DFT results

We ran r²SCAN on As3 C3 Cr2 Ti4 (No. 15) and found that its net moment is 0.00 μB/atom.
When Os3 Se4 Te2 (No. 61) is calculated with r²SCAN+rVV10, the net moment is 0.00 μB/atom.
When Cl6 Cr1 K2 Mn1 (No. 87) is calculated with r²SCAN+U+rVV10, the net moment is 0.00 μB/atom.
We ran HSE on Lu3 O6 Y1 (No. 146) and found that its net moment is 0.00 μB/atom.
We ran rVV10 on LiMn3S4F2 (P-3m1) (+2% uniaxial strain along [11-20]) and found that its net moment is 1.19 μB/atom.
We ran GGA-PBEsol on Al1 Co8 Nb2 Ta1 (No. 160) and found that its net moment is 0.00 μB/atom.
When Ag12 Al11 In1 S12 Se12 (No. 1) is calculated with r²SCANh, the net moment is 0.00 μB/atom.
In experiments on MnSi0.5Ge0.5 (alloy, B20 cubic chiral, P213), the saturation moment per atom is 0.5 μB (high-field magnetization). We ran DFT-LDA on Mn2SiGe (P21) and found that its net moment is 0.44 μB/atom.
When Fe1 O12 P3 Ti1 Zn1 (No. 161) is calculated with r²SCAN+U, the net moment is 0.00 μB/atom.
When Ag5SbS4 (Cmc21) is calculated with r²SCAN+rVV10, the net moment is 0.00 μB/atom.
We ran r²SCAN+rVV10 on Ce1 Cs1 Ge1 S4 (No. 11) and found that its net moment is 0.00 μB/atom.
When As3 Cr3 K2 (No. 38) is calculated with r²SCAN, the net moment is 0.33 μB/atom.
We ran r²SCAN on ilmenite CoTiO3 and found that its net moment is 0.00 μB/atom.
We ran r²SCAN on CaGeO2(O2) (P2/c) and found that its net moment is 0.00 μB/atom.
We ran r²SCAN on W7Co6 (R-3m) and found that its net moment is 0.00 μB/atom.
We ran GGA-PBEsol on Mn1 Rh2 Si1 (No. 225) and found that its net moment is 1.14 μB/atom.
When Ni2Rh4Sn2B (I4/mmm) is calculated with r²SCAN, the net moment is 0.11 μB/atom.
We ran r²SCAN+rVV10 on Ag3 Hf1 O5 Rh1 (No. 7) and found that its net moment is 0.00 μB/atom.
We ran r²SCAN on Ag2 Al1 Ga2 H1 O6 (No. 11) and found that its net moment is 0.00 μB/atom.
We ran r²SCAN on B2 Mn5 Sc2 W1 (No. 127) and found that its net moment is 0.98 μB/atom.
When Bi1 Eu1 Pb2 (No. 123) is calculated with r²SCAN+rVV10, the net moment is 0.00 μB/atom.
When As2 Fe1 Pd1 Sr1 (No. 22) (uniaxial strain ε = +0.8% along [001]) is calculated with DFT-LDA, the net moment is 0.00 μB/atom.
We ran r²SCAN on Ir5 O15 Sr6 (No. 155) and found that its net moment is 0.04 μB/atom.
We ran r²SCAN on Ag5 Au4 Li1 (No. 65) and found that its net moment is 0.00 μB/atom.